DFT results

| Formula | Space group | Method | Remark | Volume [A^3/atom] | observed |
|---|---|---|---|---|---|
| Sb₂OSeS | C2/m, #12 | r2SCAN+rVV10 | - | 22.9 | - |
| 4H-elemental silver | - | HSE06 | - | 17.8 | volume = 18.04 Å³/atom (diffraction) |
| CsPuF₃ | C2/m, #12 | r²SCAN | - | 22.7 | - |
| WRe₃ON₇H₄ | Pm, #6 | r2SCAN+rVV10 | - | 9.0 | - |
| LaPdZnGe2 | I-4m2 | optB88-vdW | - | 20.2 | - |
| GePTe₃ | R3̄, #148 | r2SCAN+D3(BJ) | doubtful: it relaxed to a cell whose proportions differ from the given one's by over 8% | 32.1 | - |
| IrPd5Al6 | Immm | r²SCAN | - | 14.1 | - |
| GaBiTe₂ | R3̄m, #166 | LDA | - | 29.4 | - |
| Hf₂CoNi | P2₁/m, #11 | r²SCAN | - | 15.6 | - |
| Cs3Li2UCl9 | P-3m1 | r2SCAN+U | - | 30.1 | - |
| CeBr₂F | R3m, #160 | r2SCAN+rVV10 | - | 26.2 | - |
| FeCoGe₂ | R3m, #160 | r²SCAN | - | 15.9 | - |
| Sc₂CrMo₂O₁₂ | Fmm2, #42 | r2SCAN+rVV10 | - | 13.9 | - |
| L12 ScPt3 | Pm-3m | revTPSS | - | 15.5 | volume = 15.45 Å³/atom (diffraction) |
| SrCrRuP₂ | I4̄m2, #119 | r²SCAN | - | 18.5 | - |
| ordered Mg₀.₂₅Zn₀.₇₅S₀.₅Te₀.₅ | C2, #5 | PBEsol | - | 24.2 | - |